Computed values

| compound | space group | case | functional | remark | result | experimental value |
|---|---|---|---|---|---|---|
| C5H8Cu2N4 | Pna21 | - | r2SCAN+rVV10 | - | c-axis hole effective mass 2.5 mₑ; hole mass along the a-axis 5.1 mₑ; hole effective mass along [010] 17 mₑ | - |
| Co₂Ni₇Pt₂ | #12 | - | DFT-r2SCAN | - | ΔHf 0.0 eV/atom | - |
| calcium pyrotantalate (Ca₂Ta₂O₇) | #36 | - | r2SCAN shifted to the HSE06 gap | - | refractive index along the a axis at 589 nm 2.03; RI at 589 nm (along b) 2.03; refractive index nc at 589 nm 2.06 | - |
| BaPt(AsO₄)₂ | #12 | - | DFT-r2SCAN | - | B/G ratio 1.91; vl 4.36 km/s; shear wave velocity 2.42 km/s; mean sound velocity vm 2.70 km/s; θ_Debye 329 K; κph,min 0.86 W m⁻¹ K⁻¹ | - |
| TaPd₃ | #194 | - | DFT-PBEsol | - | ΔHf -0.5 eV/atom | TaPd3 (I4/mmm): formation enthalpy -0.3742 eV/atom (direct synthesis calorimetry at 1473 K) |
| Ca₂RuAgN | #123 | Ru-99 Mossbauer data | DFT-r2SCAN | - | Ru isomer shift δ (vs. Ru metal) 0.01 mm/s; Mössbauer quadrupole coupling of ruthenium -1.71 mm/s; main component Vzz of the EFG tensor at Ru -22.0 ×10²¹ V/m²; asymmetry parameter of the electric field gradient at Ru 0.00 | - |
| BaZn₃Sn₄O₁₂ | #204 | chromium on the tin site, in the growth limit that most favours this defect | r2SCAN with HSE06 band edges | - | E_form at the VBM (q = +2) -1.42 eV; E_form at the VBM (q = -1) 3.22 eV | - |
| Mn5Ge3 | Pbam | - | DFT-r2SCAN | - | V/N 15 A^3/atom | - |
| LiRu₂Ga₃ | #65 | - | DFT-r2SCAN | - | 4d-projected electron count per Ru site in the occupied bands 7.6; centroid of the occupied Ru 4d PDOS (EF = 0) -2.40 eV; 4s-projected electron count per Ga site in the occupied bands 1.0; centroid of the occupied Ga 4s PDOS (EF = 0) -7.51 eV; 4p-projected electron count per Ga site in the occupied bands 2.1; centroid of the occupied Ga 4p PDOS (EF = 0) -4.02 eV | - |
| AgAu₂Zn₆ | #12 | - | DFT-r2SCAN | elastically unstable | C44 19.3 GPa; C55 25.8 GPa; C66 28.4 GPa; C15 -5.6 GPa; C25 22.9 GPa; C35 5.7 GPa | - |
| MgHfAl | #143 | - | DFT-r2SCAN | the magnetic order is undecided | largest local moment 0.21 μ_B; μ0M 0.01 T; magnitude of the spin polarization at the Fermi level 3 % | - |
| cobalt hydroxychloride (Co₂(OH)₃Cl) | #12 | (100) slab, top layer Cl, then OH, from the bulk band edges | DFT-HSE06 | - | surface IP 6.6 eV | - |
| GaAlSe3 | R3m | - | r2SCAN+rVV10 | - | bulk modulus B 41 GPa | - |
| La₆ReO₁₂ | #148 | - | DFT-r2SCAN | - | hole effective mass in the ab plane 9.6 mₑ; c-axis hole effective mass 11 mₑ | - |
| Zr₂CoNiSb₂ | #115 | - | DFT-r2SCAN | - | mean density of states in a window of roughly ±0.2 eV centred on EF 0.431 states/eV per atom; isotropic shear modulus μ (Hill approximation) 75.89 GPa; VRH-averaged elastic modulus E 192.6 GPa; elastic tensor component C11 235.1 GPa; elastic tensor component C12 106.1 GPa; elastic tensor component C13 75.95 GPa | - |
| RbAgO | I4/mmm | at 300 K | DFT-r2SCAN | - | 50% quantile of the κL-weighted phonon frequency distribution for a 100 nm grain size 38 cm^-1; 90% quantile of the κL-weighted phonon frequency distribution for a 100 nm grain size 80 cm^-1 | - |
| Ni₅Cu | #38 | - | DFT-r2SCAN | - | μ0M 0.62 T; spin polarization P at the Fermi energy -76 % | - |
| LuScIn₂N₄ | #65 | - | DFT-r2SCAN | - | lowest zone-center optical phonon frequency (negative if imaginary) 101.3 cm^-1 | - |
| RhPd₅Zn₆ | #65 | - | DFT-r2SCAN | - | main component Vzz of the EFG tensor at Rh 2.26 ×10²¹ V/m²; asymmetry parameter of the electric field gradient at Rh 0.60 | - |
| Cs₂AgAuTe₂ | #187 | (112̄0) slab, d_slab = 7.1 Å | DFT-HSE06 | - | calculated energy band gap 2.4 eV | - |
| Tm₂O₂(CN₂) | #164 | p-type conduction | DFT-HSE06 | - | thermopower S with 1e+18 carriers/cm³ at 300 K 718 uV/K; thermopower S with 1e+19 carriers/cm³ at 300 K 520 uV/K; thermopower S with 1e+20 carriers/cm³ at 300 K 322 uV/K; thermopower S with 1e+21 carriers/cm³ at 300 K 127 uV/K | - |
| Cs₂LiVO₄ | #36 | - | DFT-HSE06 | - | clamped-ion dielectric permittivity ε(∞) 2.87; refractive index n 1.70; linear birefringence 0.019; reflectance in the transparent region below the gap 0.067; electronic polarizability 13.9 Å³ per formula unit | - |
| wurtz-stannite Ag₂CdSiS₄ | - | evaluated at temperature T = 300 K | DFT-r2SCAN | - | 100 × F_cubic/F_harmonic at classical thermal displacements 21; percent 4-phonon contribution to τ⁻¹ of heat-carrying phonons 24; coherences' conductivity κC as a percentage of total lattice thermal conductivity 19 | - |
| Rb₂FeNpO₆ | #225 | - | r2SCAN+U | - | main component Vzz of the EFG tensor at Rb 0.011 ×10²¹ V/m²; asymmetry parameter of the electric field gradient at Rb 0.00; magnitude of the Rb quadrupole coupling constant 0.034 MHz; highest Rb NQR frequency 0.017 MHz; main component Vzz of the EFG tensor at Fe -0.043 ×10²¹ V/m²; asymmetry parameter of the electric field gradient at Fe 0.00 | - |
| ordered ZnSe₀.₈S₀.₂ | #160 | (112̄0) slab, top layer Zn₅Se₄S, then Zn₅Se₄S | DFT-r2SCAN | - | calculated forbidden gap width at the crystal surface 1.89 eV | - |
| ZrSnSeS₃ | #31 | - | r2SCAN+rVV10 | - | modulus of elasticity in shear 18.9 GPa; E 47.7 GPa; lateral contraction ratio ν 0.26; mass density 4.41 g/cm^3; bulk modulus 25.4 GPa; Ranganathan–Ostoja-Starzewski anisotropy index 4.8 | - |
| TiNiAg | #107 | - | DFT-r2SCAN | - | modulus of elasticity in shear 59.6 GPa; E 158 GPa; lateral contraction ratio ν 0.33; mass density 8.19 g/cm^3; bulk modulus 150 GPa; Ranganathan–Ostoja-Starzewski anisotropy index 1.4 | - |
| MgZrTi₃S₈ | #166 | - | DFT-r2SCAN | - | ΔHf -1.6 eV/atom | - |
| Rh₃Ir₂Pt | #123 | - | DFT-r2SCAN | - | interband ε2 at 0.5 eV 222; interband ε2 at 0.75 eV 97; interband ε2 at 1 eV 63; interband ε2 at 1.25 eV 49; interband ε2 at 1.5 eV 43; interband ε2 at 2 eV 33 | - |
| BaCr(PO₄)₂ | #12 | (001) slab, top layer a half layer of Ba, then O, from the bulk band edges | DFT-HSE06 | - | surface IP 5.0 eV | - |
| Ag2CO3 | P21/m | +0.75% uniaxial strain along [100] | BEEF-vdW | doubtful | directionally averaged hole effective mass (harmonic mean) 1.270 mₑ | - |
| SrAgZnGa₂ | #119 | - | DFT-PBEsol | - | V/N 20 A^3/atom | - |